Formation energy: theory against experiment

H3PO2 (P21212): expt.: -144.5 kcal/mol, or -1.044 eV/atom (formation enthalpy, relative to white phosphorus); -145.5 kcal/mol, or -1.052 eV/atom (formation enthalpy, relative to white phosphorus) | calculated: GGA-PBE -0.972 eV/atom
UO2(SeO3) (P21/m): expt.: -1522 kJ/mol, or -2.2535 eV/atom (formation enthalpy, 298.15 K); -1520 kJ/mol, or -2.251 eV/atom (formation enthalpy, 298.15 K, National Bureau of Standards evaluation of thermochemical measurements); -1522.2 kJ/mol, or -2.2538 eV/atom (formation enthalpy, 298.15 K) | calculated: r2SCAN+D3(BJ) -2.214 eV/atom; rVV10 -2.212 eV/atom; r2SCAN+D4 -2.237 eV/atom; r2SCAN+rVV10 -2.232 eV/atom; GGA-PBE -2.065 eV/atom
CoGa3 (P42/mnm): expt.: -118 kJ/mol, or -0.305 eV per atom (formation enthalpy, by high-temperature direct synthesis calorimetry); -117.6 kJ/mol, or -0.3047 eV/atom (formation enthalpy, powder, 298 K, direct synthesis calorimetry) | calculated: PBE0 -0.144 eV/atom; DFT-LDA -0.322 eV/atom; GGA-PBE -0.262 eV/atom; r²SCAN -0.187 eV/atom; GGA-PBEsol -0.311 eV/atom
monoclinic GaTe (C2/m): expt.: -78.8 kJ/mol, or -0.40835 eV/atom (formation enthalpy, 298 K, calorimetry); -78 kJ/mol, or -0.40421 eV/atom (formation enthalpy, 298 K, calorimetry) | calculated: GGA-PBE -0.372 eV/atom; r²SCAN -0.445 eV/atom; GGA-PBEsol -0.315 eV/atom; PBE0 -0.482 eV/atom; DFT-LDA -0.305 eV/atom
NiCl2·4H2O (P21/c): expt.: -362.5 kcal/mol for NiCl2(H2O)4, or -1.048 eV/atom (formation enthalpy, 298.15 K) | calculated: r2SCAN+U+rVV10 -1.097 eV/atom
K2PdCl4 (P4/mmm): expt.: -259 kcal/mol, or -1.6 eV/atom (formation enthalpy) | calculated: HSE -1.547 eV/atom; DFT-LDA -1.563 eV/atom; r²SCAN -1.623 eV/atom; GGA-PBE -1.428 eV/atom; GGA-PBEsol -1.419 eV/atom
eta2-CuAl (C2/m): expt.: -39.9 kJ/mol, or -0.207 eV/atom (formation enthalpy, η2); -9.8 kcal/mol, or -0.212 eV/atom (formation enthalpy, 298 K) | calculated: r²SCAN -0.238 eV/atom; GGA-PBEsol -0.236 eV/atom; DFT-LDA -0.262 eV/atom; GGA-PBE -0.224 eV/atom; SevenNet-0 (machine-learned potential) -0.229 eV/atom
Al2Si2O5(OH)4 (Cc): expt.: -4104 kJ/mol, or -2.502 eV/atom (formation enthalpy, powder, 298 K, drop-solution calorimetry in lead borate); -4107 kJ/mol, or -2.504 eV/atom (formation enthalpy, powder, 298 K, drop-solution calorimetry in lead borate) | calculated: r2SCAN+rVV10 -2.463 eV/atom; r2SCAN+D4 -2.455 eV/atom